Simulation summary

Formula  Space group  Case  Functional  Result  measured
C  Fd-3m  -  PET-OMAD-S (machine-learned potential)  coefficient of linear expansion at 300 K averaged over the three principal axes 1.263 ppm/K; thermodynamic Grüneisen parameter γ$_{th}$ at 300 K 0.834; C$_P$(T = 300 K) 6.519 J/(mol K); entropy at 298.15 K 2.455 J/(mol K)  linear thermal expansion coefficient = 1 10⁻⁶/K (293 K, selected literature value), Grüneisen parameter = 1.1 (diamond, 293 K, from expansion), heat capacity = 6.113 J/(mol K) (diamond, 298 K), standard entropy = 0.58 cal/(mol K) (diamond, 298 K, third-law, heat capacities fitted to a universal curve, heat capacity integration)
RuO2  P42/mnm  +1.12% shear strain between [100] and [001]  PBEsol+DMFT  electronic specific heat coefficient C$_{el}$/T 13.596 mJ/(mol K²)  RuO2 (P42/mnm): Sommerfeld coefficient = 5.13 mJ/(mol K²) (from 1.1 to 10 K, from the heat capacity, on a single crystal)
RhSm$_2$Ca$_5$  R$\bar{3}$m, no. 166  -  r2SCAN+rVV10, harmonic, at constant volume  C$_v$ (r2SCAN, harmonic, T = 298 K) 194.4 J/(mol K)  -
Al$_3$PdRh$_2$Hf$_3$  P$\bar{6}$2m, no. 189  -  r²SCAN  hull distance 0.0 meV atom⁻¹; atomisation energy per atom 5.86 eV/atom; total density of states (TDOS) at E$_F$ 0.47 per eV per atom; bare Sommerfeld coefficient 9.99 mJ/(mol K²); calculated density 10.1 g/cm^3; formation energy with SOC -0.877 eV/atom  -
cubic Laves phase Pt$_2$Na  -  -  r²SCAN  hull distance 0.0 meV atom⁻¹; atomisation energy per atom 4.58 eV/atom; total density of states (TDOS) at E$_F$ 0.35 per eV per atom; bare Sommerfeld coefficient 2.46 mJ/(mol K²); calculated density 12.98 g/cm^3; formation energy with SOC -0.402 eV/atom  -
NiDySi$_2$  Cmcm, no. 63  -  r²SCAN  hull distance 0.0 meV atom⁻¹; total density of states (TDOS) at E$_F$ 0.34 per eV per atom; bare Sommerfeld coefficient 3.20 mJ/(mol K²); calculated density 7.19 g/cm^3  -
Y2IrB10  Pbam  -  r²SCAN  hull distance 0.0 meV atom⁻¹; atomisation energy per atom 6.55 eV/atom; total density of states (TDOS) at E$_F$ 0.15 per eV per atom; bare Sommerfeld coefficient 4.4 mJ/(mol K²); calculated density 5.94 g/cm^3; formation energy with SOC -0.600 eV/atom  -
Pt2Pd3Cu  P4/mmm  -  PBEsol+DMFT  electronic specific heat coefficient C$_{el}$/T 18.714 mJ/(mol K²)  -
Sc2TaAg  P4/mmm  -  r²SCAN  hull distance 114 meV atom⁻¹; atomisation energy per atom 4.76 eV/atom; total density of states (TDOS) at E$_F$ 0.99 per eV per atom; bare Sommerfeld coefficient 9.32 mJ/(mol K²); calculated density 7.86 g/cm^3; formation energy with SOC -0.041 eV/atom  -
Al$_2$ZnAuCa  Imm2, no. 44  -  r²SCAN  hull distance 57 meV atom⁻¹; atomisation energy per atom 3.31 eV/atom; total density of states (TDOS) at E$_F$ 0.39 per eV per atom; bare Sommerfeld coefficient 4.60 mJ/(mol K²); calculated density 5.94 g/cm^3; formation energy with SOC -0.493 eV/atom  -
PtCuO$_3$  Cmmm, no. 65  -  r²SCAN  hull distance 2 meV atom⁻¹; atomisation energy per atom 4.30 eV/atom; total density of states (TDOS) at E$_F$ 0.06 per eV per atom; bare Sommerfeld coefficient 0.65 mJ/(mol K²); calculated density 9.45 g/cm^3; formation energy with SOC -0.698 eV/atom  -
Sn$_2$Mn$_6$ScGe$_4$  P6/mmm, no. 191  -  r²SCAN  hull distance 63 meV atom⁻¹; atomisation energy per atom 3.71 eV/atom; total density of states (TDOS) at E$_F$ 0.33 per eV per atom; bare Sommerfeld coefficient 10.0 mJ/(mol K²); calculated density 7.58 g/cm^3; formation energy with SOC -0.215 eV/atom  -
Zr$_6$TiSc  P$\bar{6}$m2, no. 187  -  PBEsol+DMFT  electronic specific heat coefficient C$_{el}$/T 15.440 mJ/(mol K²)  -
GaNb$_2$C  R$\bar{3}$m, no. 166  -  r²SCAN  hull distance 87 meV atom⁻¹; atomisation energy per atom 6.35 eV/atom; total density of states (TDOS) at E$_F$ 0.44 per eV per atom; bare Sommerfeld coefficient 4.16 mJ/(mol K²); calculated density 7.61 g/cm^3  GaNb2C (P63/mmc): density = 7.73 g/cm³
chalcopyrite ZnSiAs2  I-42d  -  r²SCAN  phonon entropy S$_{ph}$(50 K) 11.6 J/(mol K); phonon entropy S$_{ph}$(100 K) 37.6 J/(mol K); phonon entropy S$_{ph}$(200 K) 84.0 J/(mol K); phonon entropy S$_{ph}$(298 K) 117.6 J/(mol K); phonon entropy S$_{ph}$(600 K) 183.6 J/(mol K); phonon entropy S$_{ph}$(1000 K) 233.6 J/(mol K)  standard entropy = 129 J/(mol K) (298 K, integrated from measured Cp, low-temperature calorimetry)
Co$_{23}$B$_6$  Fm$\bar{3}$m, no. 225  -  r²SCAN  hull distance 34 meV atom⁻¹; atomisation energy per atom 5.11 eV/atom; total density of states (TDOS) at E$_F$ 0.78 per eV per atom; bare Sommerfeld coefficient 53.7 mJ/(mol K²); calculated density 8.45 g/cm^3  -